Simulation summary

r2SCAN+U gives K<sub>2</sub>CuCoF<sub>6</sub> [P4/mmm] a mean atomic volume of 13 Å³ per atom. r²SCAN predicts that SrAg<sub>5</sub>Al<sub>7</sub> [Imm2] has a mean atomic volume of 18 Å³ per atom. LAK predicts that orthorhombic ZnGeN2 [Pna21] has a mean atomic volume of 12 Å³ per atom. When it is measured, the volume is 11.40 Å³/atom (diffraction). r2SCAN+rVV10 gives KAuPaTe<sub>3</sub> [Cmcm] a mean atomic volume of 32 Å³ per atom. r²SCAN predicts that PtPdGeSi [Pm] (-1% uniaxial strain along [001]) has a mean atomic volume of 16 Å³ per atom. r²SCAN predicts that BaCuScTe<sub>3</sub> [Cmcm] (no spin) has a mean atomic volume of 30 Å³ per atom. r²SCAN predicts that ordered Sr<sub>0.5</sub>Ca<sub>0.5</sub>Pt<sub>4</sub>B [P6/mmm] has a mean atomic volume of 16 Å³ per atom. r²SCAN predicts that Au<sub>2</sub>Cu<sub>3</sub> [Fdd2] has a mean atomic volume of 14 Å³ per atom.